First-principles data

[r2SCAN+U] FeO(SeO4) (P4/n, tetragonal): volume = 11.3 Å³/atom
[PET-OMAD-S (machine-learned potential)] intermetallic RuRhAl2 (P4/mmm, tetragonal), 1 + 1 superlattice: volume = 13.1 Å³/atom
[HSE06+D3] Cs3BeHBr4 (C2/m): volume = 34.2 Å³/atom
[PBE] intermetallic NiAl (R-3m, rhombohedral): volume = 12.6 Å³/atom; vs expt.: NiAl (Pm-3m): volume 11.96 Å³/atom (diffraction)
[r2SCAN] IrSi3BAs4 (P1, triclinic): volume = 17.4 Å³/atom
[r2SCAN+rVV10] Ca3Sn2Se5 (calcium tin selenide) (R-3m, rhombohedral): volume = 26.5 Å³/atom
[GFN1-xTB (tight binding)] Ge5Si (P3m1, trigonal), +1.5% biaxial strain in the (11-20) plane: volume = 24.4 Å³/atom
[r2SCAN+rVV10] LaAu3I6 (lanthanum gold iodide) (R-3, rhombohedral): volume = 38.9 Å³/atom
[r2SCAN+rVV10] PbSiF6 (R-3m): volume = 11.8 Å³/atom
[r2SCAN] rock salt AgBr: volume = 24.2 Å³/atom; vs expt.: volume 24.07 Å³/atom (diffraction)
[r2SCAN+rVV10] CrB-type HfAl (Cmcm): volume = 18.6 Å³/atom
[LDA] CaRu2As2 (calcium ruthenium arsenide) (I4/mmm, tetragonal): volume = 17.3 Å³/atom